{"formula": "Hf3AuN", "sg": "Cmcm", "xc": "r²SCAN", "number of electrons in occupied 5d states per Hf atom": 2.9, "hafnium 5d band centre (filled states only, Fermi level at zero) [eV]": -2.63, "number of electrons in occupied 5d states per Au atom": 9.4, "gold 5d band centre (filled states only, Fermi level at zero) [eV]": -5.68, "number of electrons in occupied 2p states per N atom": 4.1, "nitrogen 2p band centre (filled states only, Fermi level at zero) [eV]": -5.40}
{"formula": "K2NaBi", "sg": "P6_3/mmc, no. 194", "case": "biaxial ε∥ = -2%, (0001) plane", "xc": "r²SCAN", "lowest optical phonon frequency at Γ (imaginary shown as negative) [1/cm]": 32.75}
{"formula": "Zr2ON2", "sg": "P1, no. 1", "xc": "r²SCAN", "strongest IR peak position [1/cm]": 309, "infrared intensity IIR of the strongest IR-active phonon [km/mol]": 698, "total infrared absorption intensity [km/mol]": 9387, "wavenumber of the highest-lying longitudinal polar phonon [1/cm]": 769}
{"formula": "TlDyS2", "sg": "R-3m, no. 166", "xc": "r²SCAN+rVV10", "bulk-to-shear modulus ratio": 1.75, "longitudinal acoustic velocity [km/s]": 3.68, "speed of sound (transverse waves) [km/s]": 2.10, "average elastic wave velocity vm [km/s]": 2.33, "θD [K]": 235, "minimum lattice thermal conductivity [W m-1 K-1]": 0.50}
{"formula": "In3SnO6", "sg": "Ibca, no. 73", "xc": "r²SCAN", "plasma energy (minimum over polarisation directions) [eV]": 3.01, "intermediate-to-maximum principal plasma frequency ratio": 1, "fraction of incident solar radiation absorbed by a flat surface [%]": 64, "daylight transmittance at a film thickness of 10 nm [%]": 95, "Q_LSP (−ε′/ε″) at 633 nm": 0.00, "optical reflectance for 633 nm light [%]": 3}
{"formula": "L12 FePd3", "observed": "formation enthalpy -63.99 kJ/mol (high-temperature direct synthesis calorimetry)", "xc": "BLYP", "E_form [eV per atom]": -0.10}
{"formula": "W2Mo2P5As3", "sg": "Cm", "case": "neutral P vacancy (next to 2 Mo, 1 P and 2 W), 36-atom cell, from the pure elements", "xc": "r²SCAN", "energy of formation [eV]": 3.66}
{"formula": "BaCu2O2", "sg": "I4_1/amd, no. 141", "case": "Hf_Cu center, 1-in-12 replacement", "xc": "GGA-PBEsol", "substitution energy [eV]": 0.03}
{"formula": "ordered Cd0.5Zn0.5Se", "sg": "Pmn2_1, no. 31", "xc": "r²SCAN + spin-orbit coupling", "depth of the split-off band below the valence-band maximum [eV]": 0.36, "valence-band spin splitting [meV]": 0.00, "valence-band linear Rashba/Dresselhaus spin-splitting coefficient [eV Å]": 0.11, "spin splitting ΔCB [meV]": 0.00}
{"formula": "PbHgS2", "sg": "Amm2, no. 38", "case": "4 GPa", "xc": "HSE06", "calculated band gap [eV]": 0.00}
{"formula": "Ca3WO6", "sg": "R-3, no. 148", "xc": "r²SCAN", "Vzz at the Ca nucleus [×10²¹ V/m²]": -1.91, "EFG asymmetry (Ca)": 0.24, "magnitude of the Ca quadrupole coupling constant [MHz]": 1.89, "highest NQR transition frequency for Ca [MHz]": 0.402}
{"formula": "Al2BiSbO8", "sg": "Cmmm, no. 65", "xc": "PET-OMAD-S (machine-learned potential)", "bulk modulus B0 [GPa]": 193}
{"formula": "Ga5P3As2", "sg": "Cm", "observed": "GaP0.6As0.4 (alloy, F-43m): smallest direct gap 2.16 eV (polycrystal, 1e+17 carriers per cm³, 300 K, electroreflectance)", "xc": "HSE06", "calculated lowest direct bandgap [eV]": 2.226}
{"formula": "AgIn26As26I", "sg": "R3m, no. 160", "xc": "HSEsol", "cell volume per atom [Å³ per atom]": 27.9}
{"formula": "PtCr2O6", "sg": "Pnnm, no. 58", "case": "T/K = 300", "xc": "r²SCAN+U", "100 × F_cubic/F_harmonic at classical thermal displacements": 13, "percent 4-phonon contribution to τ⁻¹ of heat-carrying phonons": 2, "off-diagonal contribution to lattice thermal conductivity in percent": 1}
{"formula": "LuGaSe2", "sg": "R-3m, no. 166", "xc": "r²SCAN+rVV10", "Vzz at the Lu nucleus [×10²¹ V/m²]": 0.21, "EFG asymmetry (Lu)": 0.00, "magnitude of the Lu quadrupole coupling constant [MHz]": 18.1, "highest NQR transition frequency for Lu [MHz]": 3.88, "Vzz at the Ga nucleus [×10²¹ V/m²]": -0.52, "EFG asymmetry (Ga)": 0.00}